The (11-20) surface plane of calcium magnesium phosphide (CaMg5P4) (space group P-3m1) (film 6.3 angstroms in thickness) was studied in HSE12s, where its calculated smallest direct gap equals 1.601 eV.
Within DFT (r2SCAN), RuPdGaAl (space group Pmmm) is found to have an electrons per atom (filled shells, Ru 4d) of 7.6, a band centre from the Fermi level (filled shells, Ru 4d) of -2.76 eV, an electrons per atom (filled shells, Pd 4d) of 9.3, a band centre from the Fermi level (filled shells, Pd 4d) of -4.47 eV, an electrons per atom (filled shells, Ga 4s) of 1.0 and a band centre from the Fermi level (filled shells, Ga 4s) of -8.33 eV.
Within DFT (r2SCAN), Nb4AlC3 MAX phase is found to have a formation energy of -0.65 eV per atom.
Within DFT (r2SCAN), LiAgSc2Se3Te (space group P1) is found to have a static dielectric constant of 8.6.
CoMn3N4 (space group I-42m) was studied in DFT (r2SCAN), where its interband ε2 (3 eV) equals 9.7 and its interband ε2 (5 eV) equals 5.8.
Within r2SCAN+U, yttrium molybdenum oxide (YMoO3) (space group R-3) is found to have a largest atomic moment of 1.77 μB, a magnetisation of 0.00 T and a lead of parallel spins over the best other order of -53 meV per magnetic atom.
ZnO(10-10) contacted by C49-TiSi2 was studied in r2SCAN with HSE06 band edges (remark: this method failed its lab check), where its electron barrier equals -0.37 eV and its hole barrier equals 2.86 eV.
Holes in IrP3O9 (space group P-1) was studied in HSE06 + SOC (remark: The holes are so heavy that they may hop rather than move in bands, which the calculation assumes), where its Seebeck coefficient at 300 K (doping 1e+18 per cm³) equals 727 μV/K, its Seebeck coefficient at 300 K (doping 1e+19 per cm³) equals 528 μV/K, its Seebeck coefficient at 300 K (doping 1e+20 per cm³) equals 330 μV/K and its Seebeck coefficient at 300 K (doping 1e+21 per cm³) equals 130 μV/K.
amorphous Ti0.6Ge0.4O2 on GaN was studied in r2SCAN with hybrid band edges (remark: a learned potential made the glass), where its hole barrier equals 1.621 eV.
Within DFT (PBEsol), Pb (space group I4/mmm) is found to have a density of states within about 0.4 eV of the Fermi level of 0.497 states/eV per atom, a shear modulus (Hill average) of 12.23 GPa, a Young's modulus (Hill average) of 33.81 GPa, an elastic constant C11 of 67.07 GPa, an elastic constant C12 of 31.82 GPa and an elastic constant C13 of 44.08 GPa. When Pb (Fm-3m) is measured, the shear modulus is 5.4 GPa (approximate). When Pb (fcc, Fm-3m) is measured, the Young's modulus is 16 GPa (298 K).
Y6NiBr10 (space group P-1) was studied in r2SCAN+rVV10 shifted to the HSE06 gap, where its calculated onset above band gap equals 0.12 eV, its onset of direct absorption at 10 per μm equals 1.20 eV, its direct absorption at 589 nm equals 9.9 per μm and its efficiency of an ideal solar cell 0.5 μm thick by direct absorption equals 25.7 %.
sodium lithium nitride (NaLi2N) (space group I-4m2) was studied in hybrid DFT (HSE06), where its calculated band gap equals 0.83 eV.
The V(Mn)^{×} defect in Mn6Ga29 intermetallic (space group P-1) (Mn-rich chemical potentials, position 2i, (x, y, z) = (0.0, 0.34, 0.34)) was studied in DFT (r2SCAN), where its formation energy equals 1.22 eV.
CrFe2Ru intermetallic (space group I4/mmm) was studied in DFT (LDA), where its calculated band gap equals 0.00 eV.
strontium lanthanum zinc oxide (SrLa2ZnO5) (space group Pnma) was studied in DFT (r2SCAN), where its density equals 6.08 g/cm³, its energy above competing phases equals 78 meV/atom and its cohesive energy equals 5.81 eV/atom.
Within DFT (PBE), cubic Laves phase GdIr2 is found to have a formation energy of -0.78 eV per atom. Experiment gives it a formation enthalpy of -210 kJ/mol (powder, direct synthesis calorimetry).